| formula | space group | functional | result | lab value |
|---|---|---|---|---|
| MgNiGa | Imma | r2SCAN meta-GGA | E_above_hull 15 meV/atom; cohesive energy (E_coh) 3.44 eV per atom; N(E_F) 0.29 per eV per atom; bare Sommerfeld coefficient 2.07 mJ/(mol K²); mass per unit volume 5.87 g/cm³ | - |
| monoclinic Nb-V-W compound NbV2W3 | C2/m | r2SCAN meta-GGA | E_above_hull 58 meV/atom; cohesive energy (E_coh) 6.64 eV per atom; N(E_F) 0.78 per eV per atom; bare Sommerfeld coefficient 11.04 mJ/(mol K²); mass per unit volume 13.46 g/cm³; formation energy with SOC -0.019 eV per atom | - |
| tetragonal Ba-Pt-Ag compound Ba4PtAg | P4/mmm | r2SCAN meta-GGA | E_above_hull 71 meV/atom; cohesive energy (E_coh) 3.19 eV per atom; N(E_F) 0.68 per eV per atom; bare Sommerfeld coefficient 9.54 mJ/(mol K²); mass per unit volume 5.82 g/cm³; formation energy with SOC -0.384 eV per atom | - |
| tetragonal Ti-Ta-Zn compound Ti2TaZn | P4/mmm | r2SCAN meta-GGA | E_above_hull 41 meV/atom; cohesive energy (E_coh) 4.80 eV per atom; N(E_F) 0.71 per eV per atom; bare Sommerfeld coefficient 6.72 mJ/(mol K²); mass per unit volume 8.46 g/cm³; formation energy with SOC -0.099 eV per atom | - |
| tetragonal Sc3SiC | P4/mbm | r2SCAN meta-GGA | E_above_hull 0.0 meV/atom; cohesive energy (E_coh) 5.65 eV per atom; N(E_F) 0.50 per eV per atom; bare Sommerfeld coefficient 5.85 mJ/(mol K²); mass per unit volume 3.37 g/cm³ | - |
| orthorhombic V-Cr-Pt compound VCr2Pt8 | Immm | r2SCAN meta-GGA | E_above_hull 100 meV/atom; cohesive energy (E_coh) 5.53 eV per atom; N(E_F) 0.58 per eV per atom; bare Sommerfeld coefficient 15.2 mJ/(mol K²); mass per unit volume 16.77 g/cm³; formation energy with SOC -0.319 eV per atom | - |
| tetragonal Y-Cu-Ga compound YCuGa6 | P4/mmm | r2SCAN meta-GGA | E_above_hull 23 meV/atom; cohesive energy (E_coh) 3.45 eV per atom; N(E_F) 0.17 per eV per atom; bare Sommerfeld coefficient 3.12 mJ/(mol K²); mass per unit volume 6.64 g/cm³ | - |
| orthorhombic lanthanum iron carbide LaFeC2 | Amm2 | r2SCAN meta-GGA | E_above_hull 29 meV/atom; cohesive energy (E_coh) 6.17 eV per atom; N(E_F) 0.019 per eV per atom; bare Sommerfeld coefficient 0.16 mJ/(mol K²); mass per unit volume 6.37 g/cm³ | - |
| monoclinic Ni-Pt compound NiPt | P2 | r2SCAN meta-GGA | E_above_hull 68 meV/atom; cohesive energy (E_coh) 5.23 eV per atom; N(E_F) 0.85 per eV per atom; bare Sommerfeld coefficient 4.02 mJ/(mol K²); mass per unit volume 15.86 g/cm³; formation energy with SOC -0.059 eV per atom | NiPt (P4/mmm): formation enthalpy -19 kJ/mol (298 K, calorimetry); Pt0.5Ni0.5 (alloy, disordered fcc, Fm-3m): Sommerfeld coefficient 12.81 mJ/(mol K²) (polycrystal, disordered, low-temperature specific heat) |
| monoclinic Gd4BC2Br3 | P2_1/m | r2SCAN meta-GGA | E_above_hull 0.0 meV/atom; cohesive energy (E_coh) 5.40 eV per atom; N(E_F) 0.18 per eV per atom; bare Sommerfeld coefficient 4.2 mJ/(mol K²); mass per unit volume 7.01 g/cm³ | - |
| monoclinic La-Ni-Au compound LaNiAu | P2_1/c | r2SCAN meta-GGA | E_above_hull 68 meV/atom; cohesive energy (E_coh) 4.57 eV per atom; N(E_F) 0.59 per eV per atom; bare Sommerfeld coefficient 4.17 mJ/(mol K²); mass per unit volume 10.59 g/cm³; formation energy with SOC -0.580 eV per atom | - |
| PdAg3Au4 | I4/mmm | r2SCAN meta-GGA | E_above_hull 0.0 meV/atom; cohesive energy (E_coh) 3.40 eV per atom; N(E_F) 0.28 per eV per atom; bare Sommerfeld coefficient 5.20 mJ/(mol K²); mass per unit volume 14.84 g/cm³; formation energy with SOC -0.102 eV per atom | - |
| orthorhombic calcium yttrium silicide CaYSi2 | Cmcm | r2SCAN meta-GGA | E_above_hull 35 meV/atom; cohesive energy (E_coh) 4.60 eV per atom; N(E_F) 0.22 per eV per atom; bare Sommerfeld coefficient 2.04 mJ/(mol K²); mass per unit volume 3.33 g/cm³ | - |
| orthorhombic zirconium iron germanide ZrFe6Ge6 | Immm | r2SCAN meta-GGA | E_above_hull 17 meV/atom; cohesive energy (E_coh) 4.57 eV per atom; N(E_F) 0.36 per eV per atom; bare Sommerfeld coefficient 11.0 mJ/(mol K²); mass per unit volume 7.92 g/cm³ | - |
| monoclinic Sc4SnAsTe2 | P2/m | r2SCAN meta-GGA | E_above_hull 48 meV/atom; cohesive energy (E_coh) 4.60 eV per atom; N(E_F) 0.34 per eV per atom; bare Sommerfeld coefficient 6.32 mJ/(mol K²); mass per unit volume 5.36 g/cm³; formation energy with SOC -1.247 eV per atom | - |
| tetragonal Na-Sr-Zn compound Na2Sr2Zn | I4/mmm | r2SCAN meta-GGA | E_above_hull 5 meV/atom; cohesive energy (E_coh) 1.52 eV per atom; N(E_F) 0.44 per eV per atom; bare Sommerfeld coefficient 5.25 mJ/(mol K²); mass per unit volume 2.54 g/cm³ | - |